| compound | space group | case | functional | remark | volume [Å³ per atom] | measured |
|---|---|---|---|---|---|---|
| SiO2 | I-42d | - | DFT (r2SCAN) | - | 14.9 | SiO2 (P3221): volume = 12.58 Å³/atom (298 K, diffraction) |
| V3S2Te4 | P3m1, #156 | AFM, alternating (11-20) planes | rev-vdW-DF2 | - | 22.3 | - |
| inverse perovskite Ca3SnO | - | +0.75% (110) biaxial strain | DFT (PBEsol) | - | 22.1 | unstrained Ca3SnO (Pm-3m): volume = 22.59 Å³/atom (diffraction) |
| Cs2LiMnI6 | P-3m1, #164 | - | DFT (PBEsol) | - | 37.1 | - |
| TiRu2 | Cmmm, #65 | - | DFT (PBEsol) | - | 14.0 | - |
| C8H10N2 | P21/c | at 6 GPa | rVV10 | doubtful: the cell isn't fully relaxed | 7.0 | C8H10N2 (P21/c) at ambient pressure: volume = 9.35 Å³/atom (295 K, diffraction) |
| SrCd2InGe | I4mm, #107 | - | BEEF-vdW | - | 27.3 | - |
| Ag7CuGa8Te8S8 | P1 | - | HSEsol | - | 24.6 | - |